{"formula": "Cl1 I1 O2 Y2", "sg": "P4mm", "case": "on the lattice of La2O2ClI", "xc": "hybrid DFT (HSE06)", "calculated minimum vertical band gap [eV]": 4.592}
{"formula": "As1 Cd1 K1", "sg": "P4/nmm", "xc": "GW (G₀W₀@HSE06)", "calculated minimum vertical band gap [eV]": 1.012}
{"formula": "AlInSi2S6", "sg": "Cm", "case": "-1.2% uniaxial strain along [100]", "xc": "HSE06+D3(BJ)", "calculated minimum vertical band gap [eV]": 2.467, "E_strained − E_unstrained [meV/atom]": 0.483, "uniaxial tensile stress (negative in compression) [GPa]": -0.668}
{"formula": "Hf3 O8 Sr2", "sg": "C2/m", "xc": "GW (G₀W₀@HSE06)", "calculated minimum vertical band gap [eV]": 6.815}
{"formula": "alpha-bismuth oxide", "case": "at 15 GPa", "xc": "DD-RSH-CAM", "calculated minimum vertical band gap [eV]": 3.355, "measured": "Bi2O3 (β, tetragonal, P-421c) at ambient pressure: band gap = 2.58 eV"}
{"formula": "lead selenide", "sg": "R3m", "xc": "DFT (r2SCAN)", "calculated minimum vertical band gap [eV]": 1.880, "measured": "PbSe (rocksalt, Fm-3m): smallest direct gap = 0.29 eV (300 K)"}
{"formula": "K3 Na4 Rb1 S4", "sg": "I4mm", "xc": "DFT (r2SCAN)", "calculated minimum vertical band gap [eV]": 3.099}
{"formula": "Be4 Cd1 S2 Se3", "sg": "Imm2", "xc": "hybrid DFT (HSE06)", "calculated minimum vertical band gap [eV]": 3.090}
{"formula": "trigonal lithium hexafluorozirconate", "xc": "hybrid DFT (HSE06)", "calculated minimum vertical band gap [eV]": 9.232}
{"formula": "TeO2", "sg": "Pmc21", "xc": "r²SCAN+D3(BJ)", "calculated minimum vertical band gap [eV]": 3.853, "measured": "TeO2 (alpha-TeO2 (paratellurite), P41212): smallest direct gap = 3.79 eV (powder, diffuse reflectance spectroscopy)"}
{"formula": "Cd2 Hg2 S1 Se3", "sg": "Pm", "case": "on the lattice of Mg2Hg2Se3S", "xc": "hybrid DFT (HSE06)", "calculated minimum vertical band gap [eV]": 0.857, "median energy of optical excitations [eV]": 5.595}
{"formula": "O8 Pt1 S1 Se1", "sg": "Cm", "case": "-1.6% biaxial strain in the (010) plane", "xc": "r²SCAN+rVV10", "calculated minimum vertical band gap [eV]": 2.353}
{"formula": "Ga1 H1 Si1 Sr1", "sg": "P3m1", "case": "(112̄0) face, 4.2 Å film", "xc": "DFT (r2SCAN)", "calculated minimum vertical band gap [eV]": 1.251}
{"formula": "ordered Mg₀.₂₅Cd₀.₇₅O", "sg": "P4̄m2", "xc": "r²SCANh", "calculated minimum vertical band gap [eV]": 1.326}
{"formula": "Ca1 Cl4 Pb1", "sg": "C2/m", "xc": "hybrid DFT (HSE06)", "calculated minimum vertical band gap [eV]": 4.636}
{"formula": "Mg4 S7 Se1 Zn4", "sg": "P3m1", "xc": "BLYP", "calculated minimum vertical band gap [eV]": 2.038}
{"formula": "Bi2 O10 Te3", "sg": "C2/c", "case": "-2.25% biaxial strain in the (001) plane, other dimensions held", "xc": "DFT (PBEsol)", "calculated minimum vertical band gap [eV]": 2.250}
{"formula": "barium tetratitanate", "sg": "Pmmn", "xc": "GW (G₀W₀@PBE)", "calculated minimum vertical band gap [eV]": 4.811}
{"formula": "Al3 As1 N2", "sg": "I4̄m2", "case": "+1.5% biaxial strain in the (001) plane", "xc": "hybrid DFT (HSE06)", "calculated minimum vertical band gap [eV]": 1.092}
{"formula": "As1 B1 Ga1 N1", "sg": "P6̄m2", "case": "at 2 GPa", "xc": "r²SCAN+D3(BJ)", "remark": "doubtful: the gap is so narrow that the bands may be crossed or inverted", "calculated minimum vertical band gap [eV]": 0.331}
{"formula": "ordered Sc₀.₅Al₀.₅N", "sg": "P4̄m2", "case": "+2% biaxial strain in the (001) plane, other dimensions held", "xc": "hybrid DFT (HSE06)", "calculated minimum vertical band gap [eV]": 4.143}
{"formula": "weberite-type La₃TaO₇", "case": "-1% uniaxial strain along [100]", "xc": "RS-DDH", "calculated minimum vertical band gap [eV]": 5.690, "measured": "unstrained La3TaO7 (orthorhombic weberite, Cmcm): band gap = 4.6 eV"}
{"formula": "ordered Sr₀.₂₅Ca₀.₇₅S", "sg": "Cmmm", "xc": "TPSS", "calculated minimum vertical band gap [eV]": 2.514}